DFT results

AuAg<sub>4</sub>Sn (#6) by N12 → cell volume per atom 18 Å^3/atom
rhombohedral bismuth (#166) by GGA-PBEsol → cell volume per atom 34 Å^3/atom; vs measured: volume 34.99 Å³/atom (4 K, diffraction)
AgIn<sub>5</sub>Se<sub>8</sub> (#111) by r2SCAN+rVV10 → cell volume per atom 28 Å^3/atom; vs measured: volume 27.86 Å³/atom (diffraction)
La<sub>4</sub>Pt<sub>3</sub>Te (#63) by r2SCAN+rVV10 → cell volume per atom 27 Å^3/atom
RhAgNiAl5 (P3m1) by HSE → cell volume per atom 15 Å^3/atom
platinum manganese (#123) by AM05 → cell volume per atom 14 Å^3/atom; vs measured: volume 14.66 Å³/atom (diffraction)
Pd9Zn9Si2 (P2/m) by r²SCAN → cell volume per atom 14 Å^3/atom
B<sub>4</sub>NPSb<sub>2</sub> (#160) by r²SCAN → cell volume per atom 14 Å^3/atom
Na<sub>5</sub>AgP<sub>6</sub>O<sub>18</sub> (#1) by r2SCAN+rVV10 → cell volume per atom 13 Å^3/atom
ZrVGa (#139) by r²SCAN → cell volume per atom 17 Å^3/atom
Hg2Cd2GeS6 (Cc) by r2SCAN+rVV10 → cell volume per atom 23 Å^3/atom
Ge<sub>2</sub>H<sub>12</sub>B<sub>2</sub>N<sub>2</sub> (#14) by LDA → cell volume per atom 9 Å^3/atom
P<sub>4</sub>Se<sub>2</sub>S<sub>3</sub> (#15) by rev-vdW-DF2 → cell volume per atom 23 Å^3/atom
TaNbOs<sub>8</sub> (#5) by r²SCAN → cell volume per atom 15 Å^3/atom
strontium thioaluminate (#66) by r²SCAN → cell volume per atom 24 Å^3/atom
LaPt4CuGa2 (C2/m), +0.75% biaxial strain in the (001) plane by r²SCAN → cell volume per atom 18 Å^3/atom
Mn<sub>6</sub>N (#162) by r2SCAN-L → cell volume per atom 10 Å^3/atom
NbI<sub>2</sub>Cl<sub>2</sub> (#71) by r2SCAN+rVV10 → cell volume per atom 30 Å^3/atom
SrPuNi<sub>2</sub>P<sub>2</sub> (#164) by r²SCAN → cell volume per atom 18 Å^3/atom
TlYCu<sub>2</sub>F<sub>8</sub> (#97) by r2SCAN+U → cell volume per atom 14 Å^3/atom
V<sub>3</sub>Pd<sub>2</sub> (#139) by GGA-PBEsol → cell volume per atom 14 Å^3/atom
carbon disulfide (#205) by LDA → cell volume per atom 23 Å^3/atom
Pd<sub>2</sub>Au<sub>7</sub> (#162) by HSE → cell volume per atom 17 Å^3/atom
orthorhombic platinum silicide (#62), +1.5% biaxial strain in the (100) plane by SevenNet-l3i5 (machine-learned potential) → cell volume per atom 16 Å^3/atom; vs measured: unstrained PtSi (Pnma): volume 14.95 Å³/atom (diffraction)
hexagonal vanadium diboride by r²SCAN → cell volume per atom 8 Å^3/atom; vs measured: volume 7.93 Å³/atom (295 K, diffraction)
Ni<sub>2</sub>Pd<sub>4</sub>Ge<sub>3</sub> (#38), -2% biaxial strain in the (001) plane by r²SCAN → cell volume per atom 14 Å^3/atom
CoAlO<sub>3</sub> (#148) by r2SCAN+U → cell volume per atom 9 Å^3/atom
iron vanadate (#22) by PET-OMat-S (machine-learned potential) → cell volume per atom 12 Å^3/atom; vs measured: FeVO4 (Cmcm): volume 11.86 Å³/atom (diffraction)
HfCu2Zn4 (I4/mmm) by r²SCAN → cell volume per atom 14 Å^3/atom
CrTa<sub>2</sub>Se<sub>6</sub> (#12) by r2SCAN+rVV10 → cell volume per atom 23 Å^3/atom
Rb<sub>2</sub>TiAt<sub>6</sub> (#225) by r2SCAN+rVV10 → cell volume per atom 43 Å^3/atom
LiGaTiSiO<sub>6</sub> (#8) by GGA-PBEsol → cell volume per atom 9 Å^3/atom